Crystal & Space group & Method & Mn²⁺ emission energy [eV] \\
\hline
SrLaMgSbO$_6$ & #4 & a hybrid's calculation of manganese's light (HSE06 ΔSCF on r2SCAN+U's structure, scaled to measurement) & 1.88 \\
Mg$_3$BN$_3$ & #194 & a hybrid's calculation of manganese's light (HSE06 ΔSCF on r2SCAN+U's structure, scaled to measurement) & 2.05 \\
Ca(BF$_4$)$_2$ & #126 & a hybrid's calculation of manganese's light (HSE06 ΔSCF on r2SCAN+U's structure, scaled to measurement) & 2.7 \\
melilite-type Ba$_2$MgGe$_2$O$_7$ & - & a hybrid's calculation of manganese's light (HSE06 ΔSCF on r2SCAN+U's structure, scaled to measurement) & 2.306 \\
Ca3HfSi2O9 & P21/c & a hybrid's calculation of manganese's light (HSE06 ΔSCF on r2SCAN+U's structure, scaled to measurement) & 2.137 \\
Ca$_4$Nb$_2$O$_9$ & #14 & a hybrid's calculation of manganese's light (HSE06 ΔSCF on r2SCAN+U's structure, scaled to measurement) & 1.7 \\
MgSb$_2$O$_6$ & #162 & a hybrid's calculation of manganese's light (HSE06 ΔSCF on r2SCAN+U's structure, scaled to measurement) & 2.162 \\